Q: What does DFT-PBEsol give for Sn<sub>2</sub>SrBaTe<sub>4</sub> in P2/m, monoclinic?
A: The V/N is 35.3 A^3/atom.

Q: What does r2SCAN+U give for Rb2Ni3PdF12 in R-3m?
A: The V/N is 15.1 A^3/atom.

Task: estimate the DFT (r2SCAN) result for ZnAu<sub>2</sub>Pd<sub>2</sub> in I4/mmm, tetragonal.
Answer: V/N 15.5 A^3/atom

Q: What does DFT-PBEsol give for AlV<sub>3</sub>Nb<sub>2</sub> in R-3m, rhombohedral?
A: The V/N is 14.9 A^3/atom.

Q: What does r2SCAN+rVV10 give for W<sub>3</sub>Se<sub>2</sub>S<sub>4</sub> in P-6m2, hexagonal?
A: The V/N is 19.5 A^3/atom.

Task: estimate the DFT-PBEsol result for Ni<sub>2</sub>CaAs<sub>2</sub> in P4/nmm, tetragonal ((001) biaxial strain, ε = -4.5%).
Answer: V/N 15.3 A^3/atom

Q: What does DFT (r2SCAN) give for Zr<sub>4</sub>C<sub>2</sub>SeS in P-6m2, hexagonal?
A: The V/N is 16.0 A^3/atom.

Q: What does DFT (LDA) give for CuRhMo<sub>2</sub> in Pmmm, orthorhombic?
A: The V/N is 13.5 A^3/atom.

Q: What does r2SCANh give for ReSc<sub>6</sub>O<sub>12</sub> in R-3, rhombohedral?
A: The V/N is 11.2 A^3/atom.

Q: What does r2SCAN+rVV10 give for Sr<sub>4</sub>Li<sub>3</sub>CsCl<sub>12</sub> in Im-3, cubic?
A: The V/N is 28.3 A^3/atom.

Task: estimate the r2SCAN+U result for NaFe3V3O12 in P1.
Answer: V/N 12.8 A^3/atom
In experiments on NaFe3V3O12 (P1), the volume is 12.64 Å³/atom (diffraction).

Task: estimate the DFT (r2SCAN) result for Ga<sub>3</sub>InBSb<sub>5</sub> in R3m, rhombohedral.
Answer: V/N 27.9 A^3/atom

Q: What does DFT (r2SCAN) give for Re<sub>2</sub>Hf<sub>3</sub>Li in P4/mmm, tetragonal?
A: The V/N is 18.7 A^3/atom.

Q: What does PET-OMat-S (machine-learned potential) give for Sn<sub>3</sub>Ru<sub>2</sub>La<sub>9</sub> in P-3m1, trigonal?
A: The V/N is 32.5 A^3/atom.

Task: estimate the DFT (r2SCAN) result for AgHg2BS4 in Pmn21.
Answer: V/N 20.8 A^3/atom

Q: What does MACE-MPA-0 (machine-learned potential) give for ε1-Cu<sub>3</sub>Ge (uniaxial [001] strain of -0.5%)?
A: The V/N is 12.8 A^3/atom.